Calculated properties

## Hg2 Pb1 Se5 Zn2 (R3m)
r2SCAN results
D$_{calc}$: 6.682 g cm⁻³
mean nearest-neighbor separation: 2.591 angstrom
lattice parameter a: 4.196 angstrom
c-axis lattice parameter: 55.44 angstrom
average distance from the Pb site to its 4 nearest neighbors: 2.937 angstrom

## Ge4 Hf2 Ni4 Zr1 (Immm)
r2SCAN results
free-carrier plasma frequency: 1.85 eV
Fermi velocity v$_F$ (rms): 2.56 ×10⁵ m/s
product of resistivity and mean free path: 49.1 ×10⁻¹⁶ Ω m²
plasma frequency along the direction where it is lowest: 1.10 eV
maximum plasma energy ħω_p: 2.38 eV
resistivity scaling figure of merit ρλ for the best axis: 35.1 ×10⁻¹⁶ Ω m²

## Mo1 Ni1 P1 (P$\bar{6}$2m)
r2SCAN results
average Mo Bader charge: 0.81 e
average Ni Bader charge: -0.01 e
average P Bader charge: -0.80 e

## GaN (Pm-3n), (211) surface
r2SCAN results
γ$_{surf}$: 1.30 J m-2

## WSeS (P-6m2)
HSE06 results
calculated bandgap energy: 1.17 eV
measured: WSeS (P3m1): optical gap 1.9 eV (film, 1 layer, 0 K, photoluminescence)

## La1 Ni8 Y3 (R3m)
r2SCAN results
shear modulus of elasticity: 46.2 GPa
modulus of elasticity: 123 GPa
Poisson coefficient: 0.33
D$_{calc}$: 7.89 g cm⁻³
bulk modulus B: 124 GPa
elastic anisotropy (universal index): 0.21

## Mo3 Se3 Te5 W1 (P3m1)
rev-vdW-DF2 results
ΔE$_f$: -0.34 eV atom⁻¹

## O12 Sc1 Y7 (C2/c), (001)-oriented surface, top layer YO$_2$, then YScO$_2$, from the bulk band edges
HSE06 results
valence band maximum below the vacuum level: 6.08 eV